DFT results

Calculations on orthorhombic GdScS3 in Pnma with r²SCAN yield a nearest neighbours (Sc–S) of 2.54 Å and a nearest neighbours (Gd–S) of 2.76 Å. With r2SCAN+rVV10, we obtain for orthorhombic InSb in Pnnm a density of 5.61 g/cm³, an energy above competing phases of 93 meV/atom, a cohesive energy of 2.83 eV/atom and a states at Fermi level of 0.00 per eV per atom. Experiment gives InSb (F-43m) a cohesive energy of 2.81 eV per atom (with the zero-point energy taken out). Experiment gives InSb (cubic, F-43m) a density of 5.775 g/cm³ (300 K). With r²SCAN, we obtain for monoclinic BaSr3Np2N6 in C2/m an energy above hull of 47 meV/atom, a cohesive energy of 4.93 eV/atom, a density of 7.44 g/cm³ and a formation energy with spin-orbit coupling of -1.196 eV/atom. Calculations on K3Hg2Cl2F5 in I4/mmm with r²SCAN yield an electron density of states mass of 0.52 m_e, an effective density of conduction states at 300 K of 9.3e+18 per cm³, a distance to the next conduction band of 1.34 eV, a hole mass of 2.6 m_e, a hole density of states mass of 6.2 m_e and an effective density of valence states at 300 K of 3.9e+20 per cm³.